## TlSb2O6 [P-31m]
DFT (r2SCAN) results
atomic volume: 14 Å³/atom

## AgScMo2O8 [P-3m1]
DFT (r2SCAN) results
net magnetic moment μ: 0.0 μ_B/atom

## Al2PSb [P3m1], (11-20) surface plane, 18.4 Å slab
DFT-PBEsol results
CBM depth below vacuum: 4.0 eV

## LiScFe2P2 [Pmn21], double counting: fixed, kelvin: 600
PBEsol+DMFT at 600 K with a fixed double counting results
smaller of the magnetic-ion shares of the valence and conduction band edge states in DMFT, taken as 0 when no gap exists or a wide band sets it: 0.0 %

## BaAuSF [P4/nmm]
DFT-PBEsol results
directionally averaged hole effective mass (harmonic mean): 0.621 m₀

## LaEuO2S [P3m1]
DFT (r2SCAN) results
calculated density: 6.30 g/cm^3
E_compound − E_competing phases: 16 meV per atom
cohesive energy: 6.08 eV per atom

## TiSb2 [I4/mcm], (211) surface plane
DFT-PBE results
electron work function: 4.3 eV

## cubic Li3Sb, -0.8% uniaxial strain parallel to [110]
PBEsol+D3 results
atomic volume: 16 Å³/atom
experiment: unstrained Li3Sb (Fm-3m): volume 17.75 Å³/atom (diffraction)

## SrCuZn [Pnma]
DFT (r2SCAN) results
atomic volume: 22 Å³/atom

## Sr3MnS5 [P63/m]
DFT (r2SCAN) results
E_form: -1.8 eV per atom

## TaNb4N5 [Cm]
PET-MAD-S 1.6 (machine-learned potential) results
atomic volume: 11 Å³/atom

## (H3O)PbI3 [R3]
DFT (r2SCAN) results
calculated density: 4.30 g/cm^3
cohesive energy: 2.74 eV per atom

## WMoIrPt [Pmm2]
DFT-PBEsol results
lowest zone-centre optic mode frequency (negative when imaginary): 108.3 cm^-1
electron-phonon coupling parameter: 0.300
electron mean free path at room temperature: 9.259 nm

## KHg2-type SrAl2
PBEsol with the coupling to phonons results
electronic specific heat coefficient γ: 2.00 mJ/(mol K²)

## Be2(HPO3)(H2PO2)2 [Cm]
DFT-PBE results
calculated density: 1.05 g/cm^3
E_compound − E_competing phases: 60 meV per atom
cohesive energy: 4.53 eV per atom

## Tl2MnVI6 [R-3]
r2SCAN+U results
m*_DOS,e: 1.23 m₀
closest approach in energy of the next band to the lowest conduction band in the vicinity of the CBM: 0.80 eV
smallest principal value of the conduction-band effective mass tensor: 0.93 m₀
electron effective mass in the heaviest direction: 0.97 m₀
splitting between the lowest and next conduction bands at the conduction band minimum: 1.07 eV
hole DOS mass: 6.87 m₀